Simulation summary

IrTe2Br in Cmcm, no. 63
functional: optB86b-vdW
calculated band-gap energy: 0.00 eV

B1 magnesium selenide, +3.6% shear strain between [110] and [001]
functional: GW (G0W0 from PBE)
calculated band-gap energy: 2.71 eV
experiment: unstrained MgSe (zincblende, F-43m): band gap = 4.0 eV

SrCoO2 in Fmmm, no. 69
functional: HSE06
calculated band-gap energy: 2.28 eV

MgGa2As2S4 in P-3m1, no. 164
functional: HSE06
calculated band-gap energy: 1.56 eV

beryllium polonide in P63mc, no. 186
functional: HSE06
calculated band-gap energy: 2.40 eV

common salt
functional: HSE06@PBE
calculated band-gap energy: 6.50 eV
experiment: optical gap = 7.9 eV (lowest absorption peak)

Ca2AsI in R-3m, no. 166
functional: G0W0 with spin-orbit coupling
calculated band-gap energy: 2.78 eV

Ag4PbSI4 in P3m1, no. 156
functional: HSE06
calculated band-gap energy: 2.05 eV

ordered Ba2SbI0.5Cl0.5 in R-3m, no. 166
functional: an optimally tuned hybrid with spin-orbit coupling
calculated band-gap energy: 1.75 eV

Ca3SbN in Pm-3m
functional: HSE06
calculated band-gap energy: 1.09 eV

TlPb2InS4 in Cmmm, no. 65
functional: r²SCAN+rVV10
calculated band-gap energy: 0.46 eV

WMoO6 in P21, +1.5% uniaxial strain along [100]
functional: PBEsol
remark: doubtful: the cells may differ in a second way, such as a distortion that only some of them made, so their differences needn't come from the stated change
calculated band-gap energy: 1.20 eV

Li2AgF4 in P21/c
functional: r²SCAN
calculated band-gap energy: 0.93 eV

LuNi2Ga2 in I4/mmm, no. 139, on the lattice of LuNi2Si2
functional: SCAN
calculated band-gap energy: 0.00 eV

KYS2 in R-3m, no. 166, +1.5% biaxial strain in the (0001) plane, other dimensions held
functional: HSE06@PBE
calculated band-gap energy: 3.47 eV
experiment: KYS2 (R-3m): band gap = 4.01 eV (doped, band edge in photoluminescence excitation)

KNaCdTe2 in P2/m, no. 10
functional: HSE06
calculated band-gap energy: 2.02 eV